At the r2SCAN+DMFT at 600 K with a fixed double counting level, Al3Co3Si4 (Im-3m) shows a smaller of the magnetic-ion shares of the valence and conduction band edge states in DMFT, taken as 0 when no gap exists or a wide band sets it of 0.00 % and an electronic heat capacity coefficient by DMFT of 6.5 mJ/(mol K²).
At the PBEsol+DMFT at 600 K with a fixed double counting level, CuNiV2Si2 (Pmc21) (double counting: fixed, bands: pbesol, kelvin: 600) shows a smaller of the magnetic-ion shares of the valence and conduction band edge states in DMFT, taken as 0 when no gap exists or a wide band sets it of 0.00 % and an electronic heat capacity coefficient by DMFT of 12.6 mJ/(mol K²).
At the PBEsol+DMFT at 600 K with a fixed double counting level, TiNiGa (P-62m) shows a smaller of the magnetic-ion shares of the valence and conduction band edge states in DMFT, taken as 0 when no gap exists or a wide band sets it of 0.00 % and an electronic heat capacity coefficient by DMFT of 7.32 mJ/(mol K²).
According to r2SCAN+DMFT at 600 K with a fixed double counting, Cr2MoV8 (C2/m) (double counting: fixed, bands: r2scan, kelvin: 600) has a smaller of the magnetic-ion shares of the valence and conduction band edge states in DMFT, taken as 0 when no gap exists or a wide band sets it of 0.00 % and an electronic heat capacity coefficient by DMFT of 33.7 mJ/(mol K²).
According to PBEsol+DMFT at 600 K with a fixed double counting, Fe2B7 (Pbam) has a smaller of the magnetic-ion shares of the valence and conduction band edge states in DMFT, taken as 0 when no gap exists or a wide band sets it of 0.00 % and an electronic heat capacity coefficient by DMFT of 18.72 mJ/(mol K²).
According to PBEsol+DMFT at 600 K with a fixed double counting, YCoGe (Pnma) has a smaller of the magnetic-ion shares of the valence and conduction band edge states in DMFT, taken as 0 when no gap exists or a wide band sets it of 0.00 % and an electronic heat capacity coefficient by DMFT of 6.9 mJ/(mol K²). In the lab, YCoGe (Pnma) shows a Sommerfeld coefficient of 6.6 mJ/(mol K²) (below 10 K, from the specific heat, on a single crystal).
At the PBEsol+DMFT at 600 K with a fixed double counting level, Al2NbTi3 (P-3m1) shows a smaller of the magnetic-ion shares of the valence and conduction band edge states in DMFT, taken as 0 when no gap exists or a wide band sets it of 0.00 % and an electronic heat capacity coefficient by DMFT of 19.38 mJ/(mol K²).
According to PBEsol+DMFT at 600 K with a fixed double counting, NiTi5Sb3 (P63/mcm) (double counting: fixed, bands: pbesol, kelvin: 600) has a smaller of the magnetic-ion shares of the valence and conduction band edge states in DMFT, taken as 0 when no gap exists or a wide band sets it of 0.00 % and an electronic heat capacity coefficient by DMFT of 23.4 mJ/(mol K²).